| crystal | symmetry | case | experimental value | method | remark | result |
|---|---|---|---|---|---|---|
| BaSrMgTeO₆(111) slab | No. 216 | - | - | r2SCAN meta-GGA | from the mean of two faces 0.5 eV apart | surface semi-local DFT ionization potential (IP) 4.36 eV; E_vac − E_CBM (semilocal DFT) 1.22 eV |
| Ag₄AuSn | No. 5 | -3.6% strain along [001], no Poisson relaxation | - | r2SCAN meta-GGA | doubtful | strain energy per atom 12.05 meV/atom |
| BaCa(CO₃)₂ | No. 11 | K replacing Ba (K_Ba) | - | r²SCAN with HSE06 band edges | further charges may be stable | (0/-) defect level above the top of the valence band 1.48 eV; (0/-) defect level below the bottom of the conduction band 5.25 eV |
| Sc3VO7 | C2221 | - | - | r²SCAN with spin–orbit coupling | - | undoped thermopower S at 900 K with relaxation time inversely proportional to the DOS 286 uV/K |
| A15 Zr₃Sn | - | - | volume = 22.31 Å³/atom (diffraction) | rev-vdW-DF2 | - | mean atomic volume 22 Å³ per atom |
| anatase TiO2 | I41/amd | vacancy of O next to interstitial H | - | r2SCAN meta-GGA | the atom fills the vacancy | (3+/+) defect level above the top of the valence band 2.31 eV |
| AuAlTe | No. 12 | - | - | HSE06 with spin–orbit coupling | - | intrinsic Seebeck coefficient along the direction of highest electrical conductivity at 300 K -1 uV/K; intrinsic Seebeck coefficient along the direction of highest electrical conductivity at 600 K 0 uV/K; intrinsic Seebeck coefficient along the direction of highest electrical conductivity at 900 K 6 uV/K; Seebeck coefficient α without doping (second most conductive axis, T = 300 K) 5 uV/K; Seebeck coefficient α without doping (second most conductive axis, T = 600 K) 13 uV/K; Seebeck coefficient α without doping (second most conductive axis, T = 900 K) 23 uV/K |
| Y12Fe2In3 | I4/mmm | - | - | r2SCAN meta-GGA | - | average Bader charge of Y 1.03 e; average Bader charge of Fe -2.19 e; average Bader charge of In -2.47 e |
| PtNi₃Ge₂ | No. 156 | - | - | PET-OMat-S (machine-learned potential) | - | lowest ω_opt(Γ) (< 0 if imaginary) 39.85 1/cm |
| ordered Hf₀.₅Ti₀.₅Ge₂ | No. 38 | - | - | r2SCAN meta-GGA | - | unscreened free-carrier plasma energy ħω_p 3.01 eV; smallest eigenvalue of the unscreened plasma frequency tensor 1.92 eV; first (lowest) plasmon energy 18.34 eV; solar absorptivity of the opaque material 43 %; visible light transmittance of a 10 nm film 16 %; bandwidth of hyperbolic dispersion 0.00 eV |
| K₂NaAlP₂ | No. 72 | - | - | HSE06 hybrid DFT | - | ε∞ 5.13; index of refraction (n) 2.26; optical birefringence 0.240; below-bandgap Fresnel reflectance 0.150; high-frequency polarizability α∞ 20.5 Å³ per formula unit |
| AgCu₃(112̄0) slab | No. 166 | film thickness 4.0 Å | - | r²SCAN+D3(BJ)-ATM | - | density of electronic states g(E) within roughly 0.2 eV on either side of the Fermi level 0.331 states/eV per atom |
| farringtonite Mg₃(PO₄)₂ | No. 14 | - | a = 5.077, b = 8.231, c = 8.833 Å (monoclinic alpha phase, powder XRD, on the paper's own axes) | revPBE+D3 | - | lattice constant a 5.120 Å; b 8.239 Å; lattice constant c 8.864 Å; angle between the a and c axes 121.84 deg |
| Ag₂MgSnSe₄ | No. 111 | - | - | AMSET without the carriers' screening of phonons (r²SCAN's bands fitted to HSE06's, with spin-orbit coupling) | - | POP share of the total electron scattering rate at 600 K (pure crystal) 94 %; n-type power factor anisotropy at 600 K (AMSET, best-axis peak over worst-axis value at the same doping) 1.0; AMSET-calculated best-axis power factor (PF) at 600 K, maximized over electron concentration 10.4 μW/(cm K²); electrical conductivity σ calculated with AMSET for 10¹⁹ cm⁻³ electron doping at 600 K 145 S/cm; AMSET-calculated mobility at 600 K for an electron concentration of 10¹⁹ cm⁻³ 91 cm²/Vs |
| RbTaSi₃O₉ | No. 188 | - | - | r2SCAN meta-GGA | - | principal component of the electric field gradient at the rubidium site 4.82 ×10²¹ V/m²; rubidium electric field gradient (EFG) asymmetry parameter 0.00; abs(CQ) for Rb 15.5 MHz; highest-frequency Rb NQR line 7.77 MHz; principal component of the electric field gradient at the tantalum site -7.20 ×10²¹ V/m²; tantalum electric field gradient (EFG) asymmetry parameter 0.00 |
| ordered PdGe₀.₅Si₀.₅ | No. 26 | - | - | DFT (PBEsol) | - | density of electronic states g(E) within roughly 0.2 eV on either side of the Fermi level 0.237 states/eV per atom; Hill-averaged shear modulus GH 62.41 GPa; aggregate Young's modulus Y (VRH) 165.3 GPa; Hill-averaged Poisson ratio 0.325; longitudinal sound speed in the polycrystalline material 5.294 km s⁻¹; transverse elastic wave velocity in the polycrystal 2.698 km s⁻¹ |
| monolayer MoSeS stacked on monolayer ZrSeS | - | - | - | r²SCAN+rVV10 with HSE06 band edges | this method failed a lab check: barrier for holes | VBM of the bottom layer relative to the top layer 0.0604 eV |
| body-centered cubic Ta(100) deposited on bct In(001) | - | - | - | r²SCAN+rVV10 | - | work of separation per unit area 2.95 J/m^2; d_min (film–substrate) 2.98 Å; V_CPD 0.02 eV |
| D023 HfAl₃(001) slab | - | top layer 2 Al, then Al | - | r2SCAN meta-GGA | - | electron work function 4.2 eV |
| LiGe | No. 88 | p-type conduction | - | r²SCAN with spin–orbit coupling | The undoped crystal's own electrons and holes change the coefficient by 10 μV/K or more up to 10²⁰ per cm³ at 300 K, up to 10²⁰ at 600 K and up to 10²⁰ at 900 K, and the second set's often at heavier doping and lower temperature too. Those values, of which some even have their sign reversed, hang on the overlap, and on giving electrons and holes the same relaxation time. r2SCAN can close a real gap. HSE06 gives these bands no gap | Seebeck coefficient (1e+18 cm⁻³ doping, 300 K) -3 uV/K; Seebeck coefficient (1e+19 cm⁻³ doping, 300 K) -2 uV/K; Seebeck coefficient (1e+20 cm⁻³ doping, 300 K) 7 uV/K; Seebeck coefficient (1e+21 cm⁻³ doping, 300 K) 24 uV/K |
| PtIn₆Si₂O₉ | No. 225 | - | - | r2SCAN meta-GGA | - | average Bader charge of Pt -1.37 e; average Bader charge of In 1.41 e; average Bader charge of Si 3.30 e; average Bader charge of O -1.52 e |
| WSb₃(PO₄)₆ | No. 146 | - | - | r²SCAN+U | - | hole effective mass mh* in the (001) plane 9.6 m0; hole effective mass along the c axis 13 m0 |
| Cd₃Te₂S | No. 9 | carriers: holes | - | HSE06 with spin-orbit coupling where it matters, at 300 K | - | HSE06 hole DOS mass 0.57 m0 |
| MoPd₅ | No. 189 | - | - | r2SCAN meta-GGA | - | elastic constant C11 310 GPa; elastic constant C12 176 GPa; elastic constant C13 147 GPa; elastic constant C33 371 GPa; elastic constant C44 32.1 GPa |
| AgInP₂Se₆ | No. 163 | Cl replacing Se (Cl_Se) | - | HSE06 hybrid DFT | - | (+/-) defect level above the top of the valence band 0.92 eV; (+/-) defect level below the bottom of the conduction band 0.52 eV |
| Ba₃Mg₂Ag₄ | No. 12 | - | - | r2SCAN meta-GGA | - | plasma frequency ωp 3.27 eV; Fermi-surface rms average of vF 4.14 ×10⁵ m/s; ρ·λ 20.9 ×10⁻¹⁶ Ω m²; min. plasma freq. 2.59 eV; maximum Drude plasma frequency 3.75 eV; product of resistivity and electron mean free path along the most favourable axis 17.3 ×10⁻¹⁶ Ω m² |
| Lu₂GeSe | No. 166 | - | - | HSE06 hybrid DFT | - | mean atomic volume 24 Å³ per atom |
| Li₂PuN₂ | No. 164 | - | - | r2SCAN meta-GGA | - | electronic DOS at the Fermi energy 0.15 per eV per atom |
| CaY2Si3O10 | P-1 | - | - | r2SCAN meta-GGA | - | electron effective mass m* 0.55 m0 |
| ZrPd14Au | P4/mmm | - | - | r2SCAN meta-GGA | - | reflectance (λ = 450 nm) 59 %; reflectance (λ = 550 nm) 62 %; reflectance (λ = 633 nm) 68 %; reflectance (λ = 650 nm) 68 % |
| Na₅AuO₄ | No. 12 | at T = 300 K | - | r2SCAN meta-GGA | - | lattice thermal conductivity κL of an individual 100 nm crystallite along the a axis 5.2 W/m·K; grain-interior phonon thermal conductivity parallel to b at 100 nm grain size 4.1 W/m·K; lattice thermal conductivity along the c axis within a single 100 nm grain 5.4 W/m·K |
| La3NiAl3Sn2 | P-62m | - | - | r2SCAN meta-GGA | - | electronic density of states N(EF) with SO coupling 0.60 per eV per atom |